According to r²SCAN with spin–orbit coupling, SrYCuTeS₂ (Cmcm) (remark: The undoped crystal's own electrons and holes change the coefficient by 10 μV/K or more up to 10¹⁸ per cm³ at 900 K, and the second set's often at heavier doping and lower temperature too. Those values hang on the gap, and on giving electrons and holes the same relaxation time. r2SCAN usually makes a gap too narrow. HSE06 gives these bands a gap of 1.42 eV) has a undoped Seebeck coefficient (a, 600 K) of 206 μV/K, a undoped Seebeck coefficient (a, 900 K) of 119 μV/K, a undoped Seebeck coefficient (b, 600 K) of -972 μV/K, a undoped Seebeck coefficient (b, 900 K) of -690 μV/K and a undoped Seebeck coefficient (c, 600 K) of 60 μV/K.
In experiments on TaO (Fm-3m), the volume is 10.50 Å³/atom (diffraction). At the DFT (r2SCAN) level, TaO (Pm-3m) shows a volume of 12 Å³ per atom.
At the DFT (r2SCAN) level, YNiGa₄ (Cmcm) shows an elastic constant (C11) of 173 GPa, an elastic constant (C12) of 51.0 GPa, an elastic constant (C13) of 80.9 GPa, an elastic constant (C22) of 180 GPa, an elastic constant (C23) of 57.3 GPa and an elastic constant (C33) of 150 GPa.
At the DFT (r2SCAN) level, CaPbMo₂O₈ (P-3m1) shows an electrons per atom (filled shells, O 2p) of 4.8 and a band centre from the valence band top (filled shells, O 2p) of -2.03 eV.
According to DFT (r2SCAN), the (10-1) surface of Eu4ZrN4 (C2/c) has a work function of 2.3 eV.
According to r²SCAN+rVV10, amorphous In₂₆.₅Zn₁₆.₉O₅₆.₆ (remark: a learned potential made the glass; this method failed its lab check; its conductivities tend to be low) has a Allen-Feldman thermal conductivity at 300 K of 0.788 W/(m K) and a thermal diffusivity at 300 K of 0.306 mm²/s.
When Cs3Bi2I6Cl3 (P-3m1) is measured, the band gap is 2.07 eV. According to hybrid DFT (HSE06), Cs₃Bi₂I₆Cl₃ (P-3m1) has a calculated least direct gap of 2.68 eV and a calculated band gap with spin-orbit coupling of 1.88 eV.
Measurements on V2MoO8 (Cmm2) find a volume of 13.18 Å³/atom (diffraction). According to DFT-PBEsol, V2MoO8 (C2/m) has a volume of 12 Å³ per atom.
According to r²SCAN+U, Cu5Mn2O2(PO4)4 (C2) has a field gradient Vzz (Mn) of -4.08 ×10²¹ V/m², a field gradient's asymmetry (Mn) of 0.51, a quadrupole coupling size (Mn) of 32.5 MHz and a highest NQR line (Mn) of 9.32 MHz.
According to r²SCAN, from the Fermi surface, SrCuSn2 (Cmcm) has a mean plasma frequency of 4.63 eV.
At the hybrid DFT (HSE06) level, a carbon-on-oxygen substitution (C_O) in 9R-barium metasilicate (on the 9e position, fractional coordinates 0.5, 0, 0) (remark: further charges may be stable) shows a transition level above valence band (+4/+2) of 1.81 eV, a transition level below conduction band (+4/+2) of 3.50 eV, a transition level above valence band (+2/0) of 2.36 eV, a transition level below conduction band (+2/0) of 2.95 eV, a transition level above valence band (0/-1) of 2.75 eV and a transition level below conduction band (0/-1) of 2.56 eV.
According to r²SCAN+rVV10, Rb₂Cd₅As₄ (Cmcm) has an energy above hull of 0.0 meV/atom, a cohesive energy of 2.27 eV/atom and a density of 5.84 g/cm³.